YBiAs$_{2}$O$_{8}$ [I-4m2] was studied in r²SCAN, where its bulk modulus equals 130 GPa.
alpha-FeSi$_{2}$ (-1% uniaxial strain along [001]) was studied in vdW-DF3-opt1, where its lowest optical phonon at the zone centre (negative if imaginary) equals 225.0 cm⁻¹.
MnTiO4 [Cccm] was studied in r2SCAN+U, where its volume equals 10.9 Å³ per atom.
Within r2SCAN+rVV10, Fm-3m Cu(100) on P4/nmm BiOCl(001) is found to have a shortest distance across of 2.66 Å and an interface dipole of 0.137 eV.
Within HSE06, the Nb$_\text{Mo}$–V$_\text{Mo}$ pair in 2H-MoS$_{2}$ is found to have a net spin moment (charge -2) of 1 μB.
CoNb$_{4}$As [P4/mcc] was studied in r²SCAN, where its electrons per atom (filled shells, Nb 4d) equals 4.3, its band centre from the Fermi level (filled shells, Nb 4d) equals -2.17 eV, its electrons per atom (filled shells, Co 3d) equals 7.8, its band centre from the Fermi level (filled shells, Co 3d) equals -2.32 eV, its electrons per atom (filled shells, As 4s) equals 1.5 and its band centre from the Fermi level (filled shells, As 4s) equals -12.48 eV.
Within r2SCAN+rVV10, C9H8N2S5 [P-1] is found to have an electron effective mass of 6.90 electron masses.
the junction between GaAs$_{1-x}$P$_{x}$ (x = 0.375) and AlAs$_{1-x}$P$_{x}$ (x = 0.3125) grown on AlAs$_{0.6875}$P$_{0.3125}$(001) was studied in HSE06+SOC, where its electron barrier from the first layer into the second equals -0.304 eV, its hole barrier from the first layer into the second equals 0.574 eV, its calculated first layer's gap equals 1.738 eV and its calculated second layer's gap equals 2.008 eV.
Electron carriers in WAl$_{2}$Sr$_{3}$O$_{9}$ [P-3m1] was studied in HSE06+SOC, where its Seebeck coefficient at 900 K (doping 1e+18 per cm³) equals -789 μV/K, its Seebeck coefficient at 900 K (doping 1e+19 per cm³) equals -591 μV/K, its Seebeck coefficient at 900 K (doping 1e+20 per cm³) equals -395 μV/K and its Seebeck coefficient at 900 K (doping 1e+21 per cm³) equals -210 μV/K.
rhombohedral double perovskite BiBa$_{2}$SbO$_{6}$ was studied in HSE06, where its volume equals 15.6 Å³ per atom. When it is measured, the volume is 15.66 Å³/atom (diffraction).
CrCu$_{4}$Se$_{5}$ [P3m1] was studied in r2SCAN+rVV10, where its density equals 5.98 g/cm³, its energy above competing phases equals 52 meV/atom, its cohesive energy equals 3.70 eV/atom and its states at Fermi level equals 0.52 per eV per atom.
Within r²SCAN, Ag$_{2}$GeTe$_{2}$Se [Cmc2$_{1}$] (on the lattice of Ag2GeTe2S) is found to have a lowest optical phonon at the zone centre (negative if imaginary) of 12.28 cm⁻¹.